Simulation summary

| Crystal | Space group | Case | measured | Functional | Result |
|---|---|---|---|---|---|
| AuBaAs | P6̄m2, No. 187 | - | - | r2SCAN+rVV10 | formation energy per atom -1.1 eV/atom |
| Ba₃RhC₃N₃ | P6₃/m, No. 176 | T = 300 K | - | DFT (r2SCAN) | upper cut-off frequency enclosing 90% of the integrated spectral thermal conductivity κ(ω) for 100 nm grains 95 cm-1 |
| C7H4OBr2 | P21/m | - | - | r2SCAN+rVV10 | 4p orbital population per Br atom (occupied states) 5.0; normalized first moment of the occupied Br 4p projected density of states about the VBM -2.85 eV |
| Nb on ZnTe(110) | - | - | - | DFT (r2SCAN) | interface energy per unit area 0.65 J m-2 |
| cubic V₃Si | - | - | volume = 13.15 Å³/atom (diffraction) | CHGNet 0.3.0 (machine-learned potential) | mean atomic volume 13 Å³ per atom |
| SnCoZrLi | F4̄3m, No. 216 | - | - | r2SCAN shifted to the HSE06 gap | coefficient of direct absorption for 589 nm light 0.00 per μm; limiting efficiency of a 0.5-micrometre-thick solar cell based on the direct absorption spectrum 11.7 % |
| NaKAsSe₃ | Cmcm, No. 63 | - | - | r2SCAN+rVV10 | mean atomic volume 28 Å³ per atom |
| RbCdYF6 | P312 | - | - | DFT (LDA) | computed band-gap energy 4.9 eV |